First-principles data

compound; space group; system; method; remark; result; experimental value
cubic Hf₃N₄; -; S_N center, chemical potentials set by the host's decomposition products; r2SCAN with HSE06 band edges; -; "formation energy at the VBM for charge state +1 2.68 eV; formation energy at the VBM for charge state 0 4.62 eV"; -
BaMoAsO6; P312; -; PBEsol; doubtful; minimum optical phonon frequency ω_min at the Γ point (imaginary modes negative) 85.57 cm⁻¹; -
Ag3BiCd2O6; C2/m; electrons; r2SCAN + spin-orbit coupling; The undoped crystal's own electrons and holes change the coefficient by 10 μV/K or more up to 10¹⁹ per cm³ at 300 K, up to 10²⁰ at 600 K and up to 10²⁰ at 900 K, and the second set's often at heavier doping and lower temperature too. Those values, of which some even have their sign reversed, hang on the overlap, and on giving electrons and holes the same relaxation time. r2SCAN can close a real gap. HSE06 gives these bands a gap of 0.76 eV; "thermoelectric power at 300 K and a carrier density of 1e+18 cm⁻³ 7 uV/K; thermoelectric power at 300 K and a carrier density of 1e+19 cm⁻³ -2 uV/K; thermoelectric power at 300 K and a carrier density of 1e+20 cm⁻³ -45 uV/K"; -
Ba1 O3 Sb1; R3̄; (112̄0) in-plane biaxial strain of -0.75%; HSE06; -; computed E_gap 1.64 eV; unstrained Ba1 O3 Sb1 (breathing-distorted cubic perovskite, Fm-3m): smallest direct gap 2.54 eV (powder, 300 K, diffuse reflectance spectroscopy)